Computed values

a-Ta0.68Hf0.26W0.06 / DFT-r2SCAN (remark: a learned potential made the glass) / volumetric mass density 15.47 g/cc / average CN 12.6 / average bond length 3.024 Å / formation energy relative to the pure elements 0.186 eV per atom
monoclinic C10H16Cl2Si2 in No. 14 / r²SCAN+rVV10 / me* 15.00 m₀
monoclinic K3S6TbY2 in No. 12 / r²SCAN+rVV10 / DOS effective mass md* of the conduction band 1.4 m₀ / effective density of states in the conduction band at 300 K 4.2e+19 cm^-3 / energy offset of the second conduction band from the first 0.47 eV / hole effective mass 0.90 m₀ / hole density-of-states effective mass 1.7 m₀ / 300 K effective density of valence-band states NV 5.5e+19 cm^-3
triclinic C16H20FeN14S2 in No. 2 / r²SCAN+rVV10 / 1s orbital population per H atom (occupied states) 0.6 / occupied H 1s band centre relative to the VBM -7.31 eV / 3p orbital population per S atom (occupied states) 4.4 / occupied S 3p band centre relative to the VBM -2.71 eV
orthorhombic CdHgTe2 in No. 31, Te_Cd / r²SCAN+rVV10 with HSE06 band edges / ZPL (e⁻ capture at q = +1) 0.56 eV / relaxation energy for electron capture in charge state +1 0.54 eV / mean phonon energy of the q → q − 1 electron-capture transition with q = +1 10 meV / classical barrier height Eb for radiationless electron capture at defect charge +1 0.00 eV
monoclinic Cu2GeSe3 in No. 9 / DFT-r2SCAN / mean atomic volume 22 Å^3/atom [experiment: volume = 21.48 Å³/atom (293 K, diffraction)]
2H-Te2W, V_W, at the defect's most favorable μ limit / r²SCAN+rVV10 with HSE06 band edges / defect formation energy of the -4 charge state for EF at the valence band edge 7.07 eV
MgZnSe2 in R3m, Se vacancy, site 3a at 0 0 0.13, in the growth that favours it most / r²SCAN+rVV10 with HSE06 band edges (remark: further charges may be stable) / defect formation energy of the +2 charge state for EF at the valence band edge -0.83 eV / defect formation energy of the +1 charge state for EF at the valence band edge 1.17 eV / defect formation energy of the 0 charge state for EF at the valence band edge 2.61 eV / defect formation energy of the -1 charge state for EF at the valence band edge 5.27 eV / defect formation energy of the -2 charge state for EF at the valence band edge 7.90 eV